In the lab, TiB2 (P6/mmm) shows a volume of 8.55 Å³/atom (diffraction).
Task: estimate the LDA result for AlB2-type TiB2 (P6/mmm).
Answer: volume 8.2 Å³/atom

Task: estimate the r2SCAN result for V<sub>2</sub>MgBaNa<sub>2</sub>O<sub>8</sub> (P-3, #147).
Answer: volume 13.3 Å³/atom

Task: estimate the r2SCAN+U result for Co2O3 (Immm) (no spin).
Answer: volume 9.0 Å³/atom

Measurements on Na3PS4 (P-421c) find a volume of 21.44 Å³/atom (300 K, diffraction).
Task: estimate the r2SCAN+rVV10 result for t-Na<sub>3</sub>PS<sub>4</sub>.
Answer: volume 20.8 Å³/atom

Q: What does r2SCAN give for Cu<sub>2</sub>Ni<sub>3</sub>SrSi<sub>3</sub> (Cmcm, #63)?
A: The volume is 14.4 Å³/atom.

As measured, Mn2Hf (P63/mmc) has a volume of 14.79 Å³/atom (diffraction).
Task: estimate the PBE result for Mn<sub>2</sub>Hf (Fd-3m, #227).
Answer: volume 14.2 Å³/atom

Q: What does r2SCAN+rVV10 give for Sn2BiTaO6 (Amm2)?
A: The volume is 16.0 Å³/atom.

Task: estimate the PBEsol result for full-Heusler Pd<sub>2</sub>LiGe.
Answer: volume 13.4 Å³/atom

Q: What does rev-vdW-DF2 give for GeHCl<sub>3</sub> (P6<sub>3</sub>, #173)?
A: The volume is 25.6 Å³/atom.

As measured, Ta2Se (P4/nmm) has a volume of 18.67 Å³/atom (diffraction).
Q: What does r2SCAN+rVV10 give for Ta<sub>2</sub>Se (P4/nmm, #129)?
A: The volume is 18.9 Å³/atom.

Measurements on NaHg2 (P6/mmm) find a volume of 23.58 Å³/atom (diffraction).
Q: What does r2SCAN give for NaHg2 (P6/mmm)?
A: The volume is 24.3 Å³/atom.

Task: estimate the PBE result for Re<sub>2</sub>Ba<sub>5</sub>N<sub>8</sub> (P-4, #81).
Answer: volume 21.7 Å³/atom